Calculated properties

r²SCAN run on ScCo2P2 (scandium cobalt phosphide) (P4/nmm, tetragonal) finished: Sc-3d N(EF) per eV per Sc atom = 0.54, Co-3d N(EF) per eV per Co atom = 0.56, P-3p N(EF) per eV per P atom = 0.19
AMSET without the carriers' screening of phonons (r2SCAN's bands fitted to HSE06's, with spin-orbit coupling) run on MgHg2Se3 (magnesium mercury selenide) (Imm2, orthorhombic), temperature: 900, bands: hse06, carriers: electrons, doping: 19 finished: AMSET thermopower at n = 10¹⁹ cm⁻³ and T = 900 K = -166 μV/K, maximum n-type power factor at 900 K (AMSET) = 3.5 μW/(cm K²), AMSET-calculated best-axis power factor (PF) at 900 K, maximized over electron concentration = 3.8 μW/(cm K²), ratio of the maximum n-type power factor along the best axis to the worst-axis power factor at the same carrier concentration (AMSET, 900 K) = 1.1, maximum figure of merit zT under electron doping at 900 K using an assumed lattice thermal conductivity = 0.25
r²SCAN run on LaPdSn (P-6m2) finished: heat of formation = -1.0 eV per atom
r²SCAN run on amorphous ZnSnO3, interstitial Cu, mean over sites, Fermi level at the valence band's top, against fcc Cu (remark: the same calculation in HSE06 failed its lab check; a learned potential made the glass; only 1 of 6 sites gave a value) finished: formation energy in charge state 0 = 1.56 eV, formation energy in charge state -1 = 3.37 eV
r²SCAN run on BaCuIn2Ge (barium copper indium germanide) (I4mm, tetragonal) finished: Tc assuming an effective Coulomb repulsion μ* of 0.10 = 0.17 K, Tc assuming an effective Coulomb repulsion μ* of 0.16 = 0.00 K
r2SCAN shifted to the HSE06 gap run on RbLiBeH4 (P21/m) finished: n(0) = 1.67, electronic contribution to the dielectric constant = 2.79, refractive index n (λ = 589 nm) = 1.70, static electronic birefringence = 0.028, birefringence at a wavelength of 589 nm = 0.032, Abbe's number = 32
r²SCAN run on YSc5In3 intermetallic (P63/mcm, hexagonal) finished: mean atoms-in-molecules (AIM) charge on Y = 1.20 e, mean atoms-in-molecules (AIM) charge on Sc = 1.23 e, mean atoms-in-molecules (AIM) charge on In = -2.44 e
r²SCAN run on Nb5Pt3O (niobium platinum oxide) (P63/mcm, hexagonal) finished: D(EF) with spin-orbit interaction = 0.68 per eV per atom, atomisation energy per atom including spin-orbit effects = 6.53 eV per atom
r²SCAN run on LiPbNpO5 (lithium lead neptunium oxide) (C2/c, monoclinic) finished: energy above the convex hull = 77 meV per atom, E_coh per atom = 5.13 eV per atom, theoretical density = 7.17 g/cm^3, DFT+SOC formation energy = -2.263 eV per atom
HSE06 run on MgBi1.786Ta0.214O6 (P42/mnm, tetragonal), random mixed crystal finished: theoretical bandgap energy = 1.3 eV
r²SCAN run on B2O6RaSn (R-3, rhombohedral) finished: electron effective mass for density of states calculations = 0.61 mₑ, electron effective density of states (Nc) at 300 K = 1.2e+19 cm⁻³, energy of the next conduction band above the lowest one = 2.00 eV, effective mass of a hole (m*h) = 5.1 mₑ, hole DOS effective mass = 13 mₑ, hole effective density of states (Nv) at 300 K = 1.2e+21 cm⁻³
r2SCAN+U run on CoSnF6 (R-3), at 300 K finished: lattice thermal conductivity along the a axis within a single 100 nm grain = 3.9 W/m·K, phonon thermal conductivity in the b direction inside one 100 nm grain = 3.9 W/m·K, single-grain lattice thermal conductivity κl (c axis, 100 nm grain) = 5.2 W/m·K
HSE06+SOC run on ordered GaSb0.75As0.25 (I-42m, tetragonal) finished: intrinsic a-axis thermopower at 600 K = -339 μV/K, intrinsic a-axis thermopower at 900 K = -242 μV/K, Seebeck coefficient along c at zero doping and T = 600 K = -297 μV/K, Seebeck coefficient along c at zero doping and T = 900 K = -193 μV/K
r²SCAN run on Al2Co2Fe2IrNi (P-4m2, tetragonal) finished: imaginary part of the interband dielectric function at 3 eV = 14, imaginary part of the interband dielectric function at 5 eV = 6.5
r2SCAN+D4 run on As3SbTe6 (P21/m, monoclinic) finished: bulk modulus B = 23 GPa
DD-RSH-CAM run on AgIn3P2Se2 (P-4m2, tetragonal), phosphorus vacancy (V_P) (remark: further charges may be stable) finished: transition level (+/−) above Ev = 0.84 eV, transition level (+/−) below Ec = 0.31 eV
r2SCAN+U+rVV10 run on CsTlMnCl4 (cesium thallium manganese chloride) (P21/m, monoclinic) finished: effective electron mass in the a direction = 0.57 mₑ, me* along b = 0.60 mₑ, out-of-plane (⊥ ab) electron effective mass m* = 11 mₑ
r²SCAN run on Y2Rh6B (yttrium rhodium boride) (Fm-3m, cubic) finished: theoretical bandgap energy = 0.0 eV
r²SCAN run on Ba2LaRuO6 (barium lanthanum ruthenium oxide) (C2/m, monoclinic) finished: largest atom-resolved magnetic moment = 1.61 μ_B, saturation magnetization = 0.00 T, E(lowest non-FM order) − E(FM) = -33 meV per magnetic atom [experiment: ordered moment 1.96 μB (for Ru, give or take 0.1, by neutron diffraction)]
r²SCAN run on CuO9P2Zn3 (C2/m, monoclinic), (110) surface plane, terminated by O over O finished: sphere-integrated magnetic moment of the topmost copper atoms = 0.67 μ_B
HSE06+SOC run on CuScZrSe4 (copper scandium zirconium selenide) (Imma, orthorhombic) finished: intrinsic a-axis thermopower at 300 K = -18 μV/K, intrinsic a-axis thermopower at 600 K = -12 μV/K, intrinsic a-axis thermopower at 900 K = -20 μV/K, undoped thermopower at 300 K with ∇T along b = -235 μV/K, undoped thermopower at 600 K with ∇T along b = -111 μV/K, undoped thermopower at 900 K with ∇T along b = -68 μV/K
r²SCAN run on EuO8Se2V (P-1, triclinic) finished: electron effective mass = 46.00 mₑ
PBEsol+U+SOC run on CsKUBr6 (cesium potassium uranium bromide) (F-43m, cubic) finished: highest spin moment of any atom = 1.598 μ_B, magnitude of the largest atomic orbital magnetic moment = 3.617 μ_B
r²SCAN run on Ca3Au3Ga intermetallic (C2/m, monoclinic) finished: electric field gradient (EFG) Vzz at gallium nuclei = 6.16 ×10²¹ V/m², quadrupole asymmetry parameter for gallium = 0.18, magnitude of CQ(Ga) = 25.5 MHz, highest Ga NQR frequency = 12.8 MHz